Simulation summary

| Crystal | Symmetry | Method | Result |
|---|---|---|---|
| CuFeO₇P₂ | No. 1 | r²SCAN+U | second-order elastic constant C24 -8.9 GPa; second-order elastic constant C25 7.8 GPa; second-order elastic constant C26 39.3 GPa; second-order elastic constant C34 -3.1 GPa; second-order elastic constant C35 38.1 GPa; second-order elastic constant C36 19.6 GPa |
| ClLiO₂Sr₂ | No. 166 | PBEsol ΔSCF, scaled to measurement | predicted lowest Ce³⁺ 4f → 5d excitation energy 3.00 eV |
| Pd2PtZn3 | P4/mmm | r2SCAN | per-atom electron population of the occupied Pd(4d) states 9.6; occupied Pd 4d band center relative to the Fermi level -3.28 eV; per-atom electron population of the occupied Pt(5d) states 9.3; occupied Pt 5d band center relative to the Fermi level -3.54 eV; per-atom electron population of the occupied Zn(3d) states 10; occupied Zn 3d band center relative to the Fermi level -7.49 eV |
| Cr₂Fe₃O₂₄P₆Sn | No. 1 | r²SCAN+U | magnitude of the Fe spin magnetic moment with spin-orbit coupling 3.99 μ_B; total spin moment (SOC included) 5.72 μB per formula unit |